Computed values

Pd7In (I4/mmm), at 7.5 GPa by OFR2 -> atomic volume 15 A^3/atom
LaY3S6 (P21/m) by r²SCAN+rVV10 -> atomic volume 24 A^3/atom
CdNa2Sb2Yb (Pmc21, orthorhombic) by r²SCAN+rVV10 -> atomic volume 27 A^3/atom
Be2Cd2SeTe3 (Amm2) by HISS+SOC -> atomic volume 27 A^3/atom
Al7Au3Tb (R-3c, rhombohedral) by r²SCAN -> atomic volume 18 A^3/atom [experimental value: volume 17.75 Å³/atom (diffraction)]
ordered In0.25Al0.75As0.125P0.125Sb0.75 (Cm, monoclinic), under biaxial strain of -1.5% in the (001) plane by r²SCAN -> atomic volume 28 A^3/atom
AgSb2Se6 (P-31m) by r²SCAN+rVV10 -> atomic volume 24 A^3/atom
CrO2Sn (P63/mmc, hexagonal) by r²SCAN+U -> atomic volume 13 A^3/atom
Ca2MoO6Ta (C2/m, monoclinic) by r²SCAN+U -> atomic volume 12 A^3/atom
Ba2BrN2 (C2/c, monoclinic), uniaxial [100] strain of -0.8% by r²SCAN -> atomic volume 25 A^3/atom
Al4As4GaInP2 (Cm, monoclinic) by PET-OMat-S (machine-learned potential) -> atomic volume 23 A^3/atom
AuBr4Fr (P21/c, monoclinic) by r²SCAN+rVV10 -> atomic volume 36 A^3/atom
N2O2S2Se (C2/c, monoclinic), pressurized to 0.5 GPa by r²SCAN+D3(BJ) -> atomic volume 17 A^3/atom
Nb4InC2Bi (P-6m2) by r²SCAN -> atomic volume 16 A^3/atom
CdF6LiNa2 (P21/c, monoclinic) by r²SCAN -> atomic volume 12 A^3/atom
LaCoAl6 (P4/mmm) by r²SCAN -> atomic volume 19 A^3/atom